r2SCAN+rVV10 predicts that lanthanum chromium selenide (La3CrSe6) (Pnnm) has an average volume per atom of 25.3 Å^3/atom.

r2SCAN with hybrid band edges gives an amorphous Sc0.8Nb0.2O1.7 gate dielectric on GaN (remark: a learned potential made the glass; this method failed a lab check: barrier for electrons) a conduction band offset (Sc0.8Nb0.2O1.7 relative to GaN) of 1.386 eV.

DFT-r2SCAN gives the (011) surface of La2MgIrO6 (P21/c) a specific surface energy of 1.53 J/m2.

r2SCAN+rVV10 predicts that a HoRh(100) (Pm-3m)/AlSb(100) (F-43m) junction, coincidence cell 2 (remark: this method failed a lab check: work of separation) has a W_sep of 3.08 J/m2.

r2SCAN+D3(BJ) predicts that a sheet of Ag2BrI (two layers, turned 180°, I over a hollow) (remark: doubtful) has a valence band maximum below the vacuum level of 6.33 eV.

DFT-r2SCAN gives SrP8N14 (Cmcm) (at 600 K) an a-axis lattice thermal conductivity of 11 W m⁻¹ K⁻¹, a lattice thermal conductivity κl in the b direction of 13 W m⁻¹ K⁻¹ and a κL along c of 2.9 W m⁻¹ K⁻¹.

r2SCAN + SOC predicts that V15Mn intermetallic (Cmmm) has a net spin magnetization of 0.05 T.

DFT-r2SCAN gives a (01-12) slab of μ-Mo6Fe7 (Mo2Fe2-terminated, with Fe, Mo, Fe, Mo, Fe, Mo2Fe2 and MoFe2 beneath) a direction-averaged surface stress (tensile positive) of 1.5 N/m.

r2SCAN+D3(BJ) predicts that a free-standing 2D crystal of W2ReS5Se (Cm) (layer number N = 1) has a mean nearest-neighbor separation of 2.397 Å, a vertical height h between the lowest and highest atoms of 3.228 Å, a unit-cell edge length a of 3.180 Å and a length of lattice vector b of 16.85 Å.

DFT-HSE06 gives Ni replacing Ti in rutile TiO2 (P4_2/mnm) (remark: further charges may be stable) an emission FWHM at room temperature for electron capture in charge state -1 of 0.72 eV.

DFT-r2SCAN predicts that CaAuGa2 intermetallic (Cmcm) has a C11 of 146 GPa, a C12 of 45.5 GPa, a C13 of 61.6 GPa, a C22 of 141 GPa, a C23 of 36.6 GPa and a C33 of 116 GPa.

r2SCAN shifted to the HSE06 gap gives marcasite-type NiSe2 a zero-frequency electronic refractive index of 3.73, a high-frequency dielectric constant of 13.9, an index of refraction at 589 nm of 4.82, a long-wavelength birefringence of 0.317, a birefringence (λ = 589 nm) of 0.640 and a direct absorption edge (α = 1 μm⁻¹) of 1.79 eV.

rVV10 gives C4Cl3CoO4Si (R3) (uniaxial [11-20] strain of +0.75%) an average volume per atom of 18.7 Å^3/atom.

r2SCAN-L predicts that WPd2 intermetallic (Immm) has an average volume per atom of 15.1 Å^3/atom.

DFT-r2SCAN gives lanthanum silver silicide (LaAgSi) (P6_3mc) a L* (CIELAB colour) of 72, a CIE a* of 4, a b* of 3 and a CIELAB chroma C* of 5.

HSE06 + SOC predicts that BaMgSnSb2 (Cmc21) has an intrinsic σ/τ along c at room temperature of 41 ×10¹⁸ per Ω m s, an intrinsic σ/τ along c at 600 K of 42 ×10¹⁸ per Ω m s and an intrinsic σ/τ along c at 900 K of 43 ×10¹⁸ per Ω m s.

r2SCAN+rVV10 gives a SiC2N4(110) (Pn-3m)/Ca3SiO(100) (Pnma) junction a W_sep of 1.04 J/m2, a shortest interatomic distance across the interface of 2.45 Å and a potential step due to the interface dipole of 2.22 eV.

DFT-r2SCAN predicts that Zn2GaPN4 (I-4) (evaluated at temperature T = 600 K) has a lattice thermal conductivity along the a axis within a single 100 nm grain of 8.8 W m⁻¹ K⁻¹, a κL along b in a single 100 nm grain of 8.8 W m⁻¹ K⁻¹ and a c-axis κph within one 100 nm crystallite of 8.2 W m⁻¹ K⁻¹.

DFT-HSE06 gives coesite (SiO2) (C2/c) (uniaxial [001] strain of -2.4%) an average volume per atom of 11.4 Å^3/atom. In the lab, unstrained SiO2 (C2/c) shows a volume of 11.39 Å³/atom (diffraction).

DFT-r2SCAN gives calcium lutetium zinc nitride (Ca2Lu3Zn2N5) (I4/mmm) a total magnetic moment per atom of 0.00 μ_B/atom.

revPBE predicts that sodium cobalt oxide (Na7Co2O6) (C2/c) has an average volume per atom of 15.4 Å^3/atom. Experiment gives Na7Co2O6 (C2/c) a volume of 14.47 Å³/atom (diffraction).

r2SCAN+rVV10 predicts that cesium zinc gallium arsenide (CsZnGaAs2) (C2/m) has an electron band mass of 0.29 mₑ.

DFT-r2SCAN gives SrCaSn intermetallic (Pnma) (evaluated at temperature T = 300 K) a κph of 2.0 W m⁻¹ K⁻¹, a lattice thermal conductivity κ_pure of isotopically pure material of 2.0 W m⁻¹ K⁻¹, a κ_lat (grain size 100 nm) of 1.5 W m⁻¹ K⁻¹, a phonon thermal diffusivity of 1.8 mm²/s, a CV of 1.15 MJ/(m³ K) and an anharmonic phonon linewidth as a percentage of phonon frequency (weighted by heat capacity) of 1.3.

r2SCAN with HSE06 band edges gives Si(110) contacted by MoSi2 an n-type Schottky barrier of 0.549 eV and a p-type Schottky barrier of 0.570 eV. In experiments on MoSi2 on Si, the Schottky barrier for electrons is 570 meV (n-type Si) and the Schottky barrier for holes is 0.55 eV (p-type).

r2SCAN+rVV10 gives a (100) slab of rock-salt YSb (Fm-3m) a work function φ of 4.12 eV.

DFT-r2SCAN gives LuCuB5O10 (Ibam) an effective density of states for holes at room temperature of 2.4e+20 cm^-3, a spacing between the uppermost valence band and the next one of like spin of 0.04 eV and an energy separation between the spin-up and spin-down valence-band maxima of 0.23 eV.

DFT-r2SCAN gives BaMnGe (P4/nmm) (remark: metallic, and in good metals electrons carry most of the heat) a Pugh's ratio B/G of 1.30, a longitudinal wave speed cL of 3.37 km/s, a transverse sound velocity of 2.07 km/s, a mean sound speed of 2.29 km/s, a TD of 227 K and a κL,min of 0.47 W m⁻¹ K⁻¹.

r2SCAN+rVV10 predicts that niobium nickel sulfide (Nb2NiS6) (C2/m) has a C44 of 29.0 GPa, a C55 of 16.5 GPa, a C66 of 10.6 GPa, a C15 of 5.1 GPa, a C25 of 2.5 GPa and a C35 of 16.0 GPa.

DFT-r2SCAN predicts that a random mixed crystal of Cr0.25Mn0.75Si (P2_13) has an average volume per atom of 11.9 Å^3/atom.

DFT-r2SCAN predicts that lanthanum iridium palladium antimonide (LaIrPdSb2) (P4/nmm) has a 5d orbital population per La atom (occupied states) of 2.1, a barycentre of the filled part of the La 5d band referenced to the Fermi energy of -2.49 eV, a 4f orbital population per La atom (occupied states) of 0.2, a barycentre of the filled part of the La 4f band referenced to the Fermi energy of -1.68 eV, a 5d orbital population per Ir atom (occupied states) of 8.2 and a barycentre of the filled part of the Ir 5d band referenced to the Fermi energy of -3.12 eV.

r2SCAN+rVV10 predicts that thallium gallium zirconium bromide (TlGaZrBr6) (P-31c) has an energy above the hull (EAH) of 64 meV/atom, a cohesive energy per atom of 3.45 eV/atom, a volumetric mass density of 4.49 g/cm3 and a formation energy with SOC of -1.175 eV/atom.

DFT-r2SCAN gives niobium molybdenum oxide (Nb2MoO8) (P1) an energy offset between the first and second valence bands of 0.01 eV.